SOGGA gives LiAlO2 in R-3m a cell volume per atom of 10 Å³ per atom. In the lab, LiAlO2 (P41212) shows a volume of 10.43 Å³/atom (345 K, diffraction).

DFT-r2SCAN gives KO₂ in C2/c a modulus of the oxygen nuclear quadrupole coupling e²Qq/h of 15.4 MHz and a highest pure quadrupole resonance frequency of oxygen of 4.18 MHz.

r2SCAN+U predicts that NiZnAg₂F₆ in P1̄ has a hole mass mh at 18 degrees from [101] of 6.9 mₑ, a hole mass mh at 11 degrees from [110] of 9.6 mₑ and a hole mass mh at 15 degrees from [011] of 16 mₑ.

DFT-r2SCAN gives Li₄SrBa in Immm a minimum optical phonon frequency ω_min at the Γ point (imaginary modes negative) of -60.03 cm⁻¹.

GW (G0W0 from PBE) predicts that Hf₂PbBaO₆ in Pmm2 has a theoretical band gap of 4.4 eV.

DFT-r2SCAN predicts that Sn₂CuPt in P3̄m1 has a second-order elastic constant C11 of 142 GPa, a second-order elastic constant C12 of 97.7 GPa, a second-order elastic constant C13 of 79.2 GPa, a second-order elastic constant C33 of 188 GPa, a second-order elastic constant C44 of 57.0 GPa and a second-order elastic constant C14 of -1.2 GPa.

DFT-r2SCAN gives Sc₂CaS₄ in Pnma (at T = 300 K) a κ-weighted median phonon group velocity for transport along the least conductive direction of 2.1 km/s and a median relaxation time of heat-carrying phonons along the lowest-κ direction of 5.8 ps.

r2SCAN + SOC predicts that holes in W₂BiAgO₈ in C2/m (remark: The holes are so heavy that they may hop rather than move in bands, which the calculation assumes) has a maximum power factor divided by relaxation time at 300 K of 7.6 ×10¹⁰ W/(m K² s), a maximum power factor divided by relaxation time at 600 K of 8.5 ×10¹⁰ W/(m K² s) and a maximum power factor divided by relaxation time at 900 K of 8.8 ×10¹⁰ W/(m K² s).